DFT results

Crystal  Symmetry  Case  Method  Volume [Å³ per atom]  experiment
bismuth oxyselenide  I4/mmm  under 2.5 GPa  r²SCAN  18  Bi2O2Se (I4/mmm) at ambient pressure: volume 18.49 Å³/atom (diffraction)
MnPd6In  Cmcm  -  MACE-MPA-0 (machine-learned potential)  16  -
LaAlSe2  P21/m  -  PBEsol  23  -
Rh7Ag  Fm-3m  -1.2% biaxial strain in the (001) plane  PET-MAD-S 1.6 (machine-learned potential)  14  -
NaAuZn2Sn  I4mm  -  HSE06  21  -
K2Hf3OF12  R-3m  -  r²SCAN  13  volume 13.51 Å³/atom (293 K, diffraction)
Rb4AuCl3  Cmmm  -  r2SCAN+rVV10  36  -
Hf2SnS4Se2  P3m1  +0.75% biaxial strain in the (0001) plane  r2SCAN+D3(BJ)  24  -
PaOsPO  P4/nmm  -  r²SCAN  15  -
ordered ZrAuAl0.25Ga0.75  P-43m  uniaxial strain ε = +2% along [001]  r2SCAN+SOC  21  -
ordered Sn0.5Ge0.5  C2/m  under 2 GPa  HSE06  28  -
YRhBN  P4/nmm  -  r²SCAN  13  -
Ag5Cu3  P4/mmm  -1.5% uniaxial strain along [110]  PET-OMat-S (machine-learned potential)  16  -
RhPt6Au  C2/m  -  r²SCAN  15  -
Ga2SSeTe  Cm  -  LDA  25  -
W2TeSe3  Cmce  -  r2SCAN+rVV10  22  -
V2ZnN  R-3m  -  r²SCAN  12  -
Rb4La3NpSe8  R-3m  -  r2SCAN+rVV10  33  -
SiH3I  Cmc21  under 4 GPa  rVV10  15  SiH3I (P21/c) at ambient pressure: volume 19.59 Å³/atom (diffraction)
Y4FeRuNi2  I4/mmm  biaxially strained by -2.25% in the (110) plane  HSE06  19  -
Fe3Co3Be2  P4mm  -  revTPSS  10  -
molybdenum diarsenide  C2/m  -  HSE06  17  MoAs2 (C2): volume 16.77 Å³/atom (diffraction)
niobium sesquioxide  Pbcn  -  r²SCAN  11  -
IrSnTe4  C2/m  -  PET-MAD-S 1.6 (machine-learned potential)  28  -